Task: estimate the DFT (r2SCAN) result for HfOsSi (#189).
Answer: modulus of rigidity 128 GPa, elastic modulus (E) 325 GPa, Poisson coefficient 0.27, density ρ 14.1 g/cm3, K 235 GPa and Ranganathan–Ostoja-Starzewski anisotropy index 0.23

Q: What does DFT (r2SCAN) give for Eu2MgVO6 (C2/m)?
A: The Fermi-level density of states is 0.94 per eV per atom.

Task: estimate the r²SCAN+rVV10 result for LaZrSb$_3$ (#57).
Answer: Fermi-level DOS projected onto La 5d orbitals (per eV per La atom) 0.28, Fermi-level DOS projected onto La 4f orbitals (per eV per La atom) 0.068, Fermi-level DOS projected onto Zr 4d orbitals (per eV per Zr atom) 0.74, Fermi-level DOS projected onto Sb 5s orbitals (per eV per Sb atom) 0.026 and Fermi-level DOS projected onto Sb 5p orbitals (per eV per Sb atom) 0.29

Q: What does DFT-PBE give for YAlO3 (Pnma)?
A: The bulk modulus is 190 GPa.
Measurements on YAlO3 (Pnma) find a bulk modulus of 204 GPa (room-temperature measured value quoted from Poirier).

Q: What does DFT (r2SCAN) give for Cs$_2$RuO$_2$F$_4$ (#12)?
A: The V$_{zz}$ at the F nucleus is 16.0 ×10²¹ V/m² and the fluorine electric field gradient (EFG) asymmetry parameter is 0.12.

Task: estimate the hybrid DFT (HSE06) result for PrCm$_5$N$_6$ (#12) (remark: 4f levels left out).
Answer: theoretical E$_g$ (one spin channel) 1.96 eV

Q: What does DFT (r2SCAN) give for Ca$_2$CuO$_2$F$_2$ (#139)?
A: The electron eff. mass (ab plane) is 0.57 m_0.

Q: What does DFT (r2SCAN) give for CaAgBiTe$_3$ (#156)?
A: The volume is 31 Å3/atom.

Q: What does DFT (r2SCAN) give for Ag$_3$HfBr$_2$F$_6$ (#12)?
A: The total spin mag. moment incl. SO coupling is 0.92 μB per formula unit.

Task: estimate the r²SCAN+U result for EuWF$_6$ (#12).
Answer: ⟨q$_{Bader}$⟩(Eu) 2.00 e, ⟨q$_{Bader}$⟩(W) 2.59 e and ⟨q$_{Bader}$⟩(F) -0.76 e

Q: What does hybrid DFT (HSE06) give for C on O's site in rutile GeO2 (P42/mnm) (remark: further charges may be stable)?
A: The FWHM at 300 K of the luminescence from hole capture by a centre of charge -1 is 0.65 eV.

Task: estimate the hybrid DFT (HSE06) result for a (010)-oriented CrMoAs$_2$ surface (#26) (18.7 Å thick layer).
Answer: theoretical VBM–CBM gap 0.0 eV